{"formula": "Nb-doped (10^19.6 cm⁻³) WS₂ alloyed with 50% WSe₂ and grown at 475 °C with an anion share of 0.7", "xc": "VASP (PBEsol with hybrid band edges)", "log10 p (cm^-3)": 18.58, "acceptor energy level [eV]": 0.163, "log10 of the solid solubility limit in atoms/cm³": 20.18, "dopant chemical potential relative to saturation [eV]": -0.191}
{"formula": "B7 P1 Ru8", "sg": "#38", "xc": "r2SCAN", "computed energy gap [eV]": 0.0}
{"formula": "S4 Sb1 Tl3", "sg": "#217", "xc": "r2SCAN+rVV10", "density [g/cm3]": 6.36, "ΔE vs. competing phases [meV atom⁻¹]": 27, "cohesive energy Ec [eV/atom]": 3.13, "experimental value": "S4 Sb1 Tl3 (P1): density 6.45 g/cm³ (X-ray density, X-ray diffraction)"}
{"formula": "La2GaRhO6", "sg": "R-3", "case": "temperature: 300", "xc": "Boltzmann equation in PET-MAD (on a structure that the potential relaxed and DFT didn't)", "average lattice thermal conductivity at 300 K from the Boltzmann transport equation with a machine-learned potential [W/m-K]": 1.70, "lattice contribution to the thermal conductivity at 300 K, maximum over all directions (Boltzmann transport, machine-learnt potential) [W/m-K]": 1.90, "lowest directional lattice thermal conductivity at 300 K from the Boltzmann transport equation with a machine-learning interatomic potential [W/m-K]": 1.60, "max/min LTC anisotropy at 300 K (MLIP-BTE)": 1.15, "isotopically pure mean κL at 300 K (MLIP, BTE) [W/m-K]": 1.70, "MLIP-BTE average phonon linewidth normalized by frequency at 300 K [%]": 7.2}
{"formula": "Ga2AlBN4", "sg": "P-42m", "xc": "PBEsol", "K0 [GPa]": 227}
{"formula": "CaF2", "sg": "Fm-3m", "xc": "TPSS", "harmonic mean of the directional hole effective masses [m₀]": 1.961}
{"formula": "NiAs-type TiSb", "sg": "P63/mmc", "xc": "r2SCAN", "density [g/cm3]": 6.39, "ΔE vs. competing phases [meV atom⁻¹]": -59, "cohesive energy Ec [eV/atom]": 4.18, "electronic DOS g(EF) [per eV per atom]": 0.83}
{"formula": "B2 N1 P1", "sg": "#115", "xc": "LDA", "V/N [Å³ per atom]": 8}
{"formula": "O5 Ru2", "sg": "#15", "xc": "PBE0", "largest site-resolved magnetic moment [μ_B]": 1.26, "magnetic polarization J [T]": 0.00}
{"formula": "Ga1 Ir1 Mg2", "sg": "#225", "xc": "r2SCAN", "formation enthalpy [eV/atom]": -0.3}
{"formula": "Cr2 Li1 O4", "sg": "#14", "case": "double counting: following, kelvin: 600", "xc": "PBEsol+DMFT at 600 K, paramagnetic", "charge gap of the paramagnetic DMFT solution [eV]": 0.0, "DMFT mass enhancement": 5.3, "Sommerfeld parameter γ per f.u. in dynamical mean-field theory (DMFT) [mJ/(mol K²)]": 109.6, "maximum persistent local moment μ_loc (one Cartesian component, paramagnetic DMFT) [μ_B]": 2.4, "largest equal-time local moment along one axis in DMFT [μ_B]": 2.70}
{"formula": "Ag2 B1 K1 S3", "sg": "#2", "xc": "r2SCAN+rVV10", "density [g/cm3]": 4.16, "cohesive energy Ec [eV/atom]": 3.83}
{"formula": "CsTlCl3", "sg": "Fm-3m", "case": "+2% uniaxial strain along [110], other dimensions held", "xc": "rSCAN", "computed energy gap [eV]": 1.3, "experimental value": "unstrained CsTlCl3 (perovskite): optical gap 2.5 eV (approximate)"}
{"formula": "Ta6CN2", "sg": "P312", "xc": "LDA", "formation enthalpy [eV/atom]": -1.0}
{"formula": "rock salt scandium mononitride", "sg": "#225", "xc": "PBE", "V/N [Å³ per atom]": 12, "experimental value": "volume 11.39 Å³/atom (diffraction)"}
{"formula": "Gd4 K6 O9", "sg": "#12", "xc": "r2SCAN", "formation enthalpy [eV/atom]": -2.6}